Simulation summary

| Compound | Space group | System | Method | Remark | Result | experiment |
|---|---|---|---|---|---|---|
| Bi4AuNi | C2/c | - | r2SCAN+rVV10 | - | calculated VBM–CBM gap 0.00 eV | - |
| Ba5Sb2O10 | Cmc2_1 | - | r2SCAN meta-GGA | - | average Bader charge of Ba 1.58 e; average Bader charge of Sb 2.95 e; average Bader charge of O -1.38 e | - |
| Sr2IrGe | Amm2 | - | r2SCAN meta-GGA | - | formation enthalpy -0.54 eV atom⁻¹ | - |
| In2BaO4 | P2_1/c | O self-interstitial | r2SCAN with HSE06 band edges | further charges may be stable | (-2/0) defect level above the top of the valence band 1.82 eV; (-2/0) defect level below the bottom of the conduction band 0.88 eV | - |
| UPdSb2 | P4/nmm | - | r2SCAN meta-GGA | - | magnetic moment per atom 0.00 μB/atom | - |
| TiHfCa2As4 | P2/m | - | r2SCAN meta-GGA | metallic, and in good metals electrons carry most of the heat | bulk/shear modulus ratio 1.54; longitudinal sound velocity vL 5.05 km/s; transverse speed of sound 2.98 km/s; average speed of sound 3.30 km/s; Debye temp. 351 K; κL,min 0.78 W/mK | - |
| cubic SrS(100)/rhombohedral LiRhO2(10-14) junction | - | - | r2SCAN+rVV10 | - | interface separation energy 1.11 J/m^2; closest atomic contact across the interface 2.52 Å; interfacial dipole shift -0.75 eV | - |
| VO(H2PO4)2 | P4/ncc | - | r2SCAN+U | - | H quadrupolar coupling magnitude 0.255 MHz; maximum hydrogen nuclear quadrupole resonance (NQR) frequency 0.196 MHz; Vzz(P) -3.96 ×10²¹ V/m²; asymmetry parameter η of the P EFG tensor 0.50 | - |
| HfNa2Te2S | C2/m | - | r2SCAN+rVV10 | - | formation enthalpy -1.28 eV atom⁻¹ | - |
| NbSrO3 | Imma | - | MACE-MPA-0 (machine-learned potential) | - | average volume per atom 13.4 Å^3/atom | NbSrO3 (Pnma): volume 13.07 Å³/atom (diffraction) |
| WCu6SiS8 | P6_3mc | - | r2SCAN meta-GGA | - | elastic modulus c11 104 GPa; elastic modulus c12 50.1 GPa; elastic modulus c13 44.8 GPa; elastic modulus c33 124 GPa; elastic modulus c44 26.1 GPa | - |
| MoO2F2 | Pmc2_1 | - | r2SCAN+rVV10 | - | E above hull 61 meV/atom; atomisation energy per atom 5.08 eV atom⁻¹; theoretical density 2.81 g/cm^3 | MoO2F2 (phase not stated): density 3.49 g/cm³ (298 K) |